First-principles data

1. Ca2O8P2Sr (R-3m), n-type conduction: r2SCAN + SOC (S²σ/τ)_max at T = 300 K 11 ×10¹⁰ W/(m K² s), (S²σ/τ)_max at T = 600 K 29 ×10¹⁰ W/(m K² s), (S²σ/τ)_max at T = 900 K 48 ×10¹⁰ W/(m K² s)
2. BaMg3Sn2 (C2/m): HSE06 + SOC undoped Seebeck coefficient along the best-conducting direction at 300 K 16 μV K⁻¹, undoped Seebeck coefficient along the best-conducting direction at 600 K 22 μV K⁻¹, undoped Seebeck coefficient along the best-conducting direction at 900 K 28 μV K⁻¹, intrinsic Seebeck coefficient along the second most conductive axis at 300 K 14 μV K⁻¹, intrinsic Seebeck coefficient along the second most conductive axis at 600 K 24 μV K⁻¹, intrinsic Seebeck coefficient along the second most conductive axis at 900 K -8 μV K⁻¹
3. AgNO3 (R-3c): DFT (r2SCAN) D(E) averaged from about 0.2 eV below to about 0.2 eV above EF 1.062 states/eV per atom
4. HfRh5 (Cmmm), -1.5% biaxial strain in the (100) plane: DFT (r2SCAN) mean atomic volume 14.4 Å³ per atom
5. CsO4Os (I41/a): DFT (r2SCAN) average Bader charge of Cs 0.93 e, average Bader charge of Os 2.59 e, average Bader charge of O -0.88 e
6. AlFeO6Te (P-31c): hybrid DFT (HSE06) calculated energy gap 3.47 eV
7. N4Sc2Zr3 (R-3m): DFT (r2SCAN) E_f -1.80 eV atom⁻¹
8. ErS2Sr (R-3m), (0001) face: DFT (r2SCAN) WF 3.04 eV
9. Ca2Ge4NiPd3 (P-4m2): DFT (r2SCAN) plasma frequency 5.19 eV, vF,rms 6.43 ×10⁵ m/s, interconnect figure of merit ρλ 12.0 ×10⁻¹⁶ Ω m², lowest free-carrier plasma energy 3.25 eV, plasma frequency along the direction where it is highest 5.93 eV, electrical resistivity times electron mean free path (ρ·λ) for transport along the best axis 9.02 ×10⁻¹⁶ Ω m²
10. As2BaHfO8 (C2/m), n-type conduction: HSE06 + SOC Seebeck coefficient at 300 K and a carrier concentration of 1e+18 cm⁻³ -436 μV K⁻¹, Seebeck coefficient at 300 K and a carrier concentration of 1e+19 cm⁻³ -252 μV K⁻¹, Seebeck coefficient at 300 K and a carrier concentration of 1e+20 cm⁻³ -136 μV K⁻¹, Seebeck coefficient at 300 K and a carrier concentration of 1e+21 cm⁻³ -37 μV K⁻¹
11. α-quartz GeO2 (P3121), P on Ge's site next to a vacancy of Ge: hybrid DFT (HSE06) (remark: P_Ge–v_Ge(-3) may not be converged; P_Ge–v_Ge can rearrange into a lower defect) total magnetisation (charge state -3) 0 μB
12. TlCaInCl6 (P-31c): r2SCAN+rVV10 convex hull distance ΔE_hull 26 meV atom⁻¹, cohesive energy per atom 3.52 eV atom⁻¹, calculated density 3.50 g cm⁻³, formation enthalpy with spin-orbit coupling -1.824 eV atom⁻¹
13. NiSe4Zr2 (Cm): DFT (r2SCAN) DOS at the Fermi level 0.036 per eV per atom
14. K2NiF4-type CoLaO4Sr (I4mm), (110) face, outermost layer a half layer of O, subsurface SrLaCoO2: r2SCAN+U height of occupied surface states above the valence-band maximum (VBM) 0.48 eV, average surface stress (fxx + fyy)/2 (positive in tension) 0.5 N/m
15. MgS4SnTl2 (I-42m): r2SCAN+rVV10 shifted to the HSE06 gap static index of refraction (electronic only) 2.64, optical permittivity ε_opt 6.95, real part of the complex refractive index at 589 nm 2.88, Δn (long-wavelength limit) 0.111, refractive-index anisotropy at 589 nm 0.102, photon energy hν at the 1 per micron onset of direct absorption 2.69 eV
16. KRbCu2ZrTe4 (P2): DFT-PBEsol (remark: doubtful) relative permittivity εr (electronic contribution, averaged over directions) 7.322, long-wavelength refractive index n∞ averaged over polarisation directions 2.706
17. Ca2AlVO5 (Cm): r2SCAN+U vibrational Helmholtz free energy at 50 K 69 meV atom⁻¹, vibrational Helmholtz free energy at 100 K 68 meV atom⁻¹, vibrational Helmholtz free energy at 200 K 61 meV atom⁻¹, vibrational Helmholtz free energy at 298 K 46 meV atom⁻¹, vibrational Helmholtz free energy at 600 K -35 meV atom⁻¹, vibrational Helmholtz free energy at 1000 K -198 meV atom⁻¹
18. AsFS5 (P1): r2SCAN+rVV10 shear elastic modulus 9.2 GPa, tensile modulus 24.0 GPa, Poisson's ratio 0.30, calculated density 2.65 g cm⁻³, bulk modulus under hydrostatic loading 15.4 GPa, universal elastic anisotropy (AU) 6.1
19. F6NpRb (R-3): r2SCAN+U 2p-projected electron count per F site in the occupied bands 5.4, mean energy of the filled fluorine 2p states measured from the valence band edge -3.29 eV
20. CdNaP (P63/mmc), (0001) face: DFT (r2SCAN) (remark: may be polar) γ_surf 0.70 J/m2
21. GaGeSbSe (P3m1), two-dimensional (2D) nanosheet, layer count 1: DFT (LDA) E_f -0.16 eV atom⁻¹
22. As2CaCrNi (I-4m2), W_Cr, site fraction 1/5: DFT (r2SCAN) (remark: doubtful) D(E) averaged from about 0.4 eV below to about 0.4 eV above EF 0.387 states/eV per atom, spin polarization near the Fermi level 65.43 %, net spin magnetic moment per cell 10 μB, maximum local spin moment 2.916 μB
23. Y7Pt3 (P63mc): DFT (r2SCAN) K0 63 GPa
24. Heusler Rh2MnSn (Fm-3m): DFT (r2SCAN) mean atomic volume 15.3 Å³ per atom; vs experiment: volume = 15.27 Å³/atom (diffraction)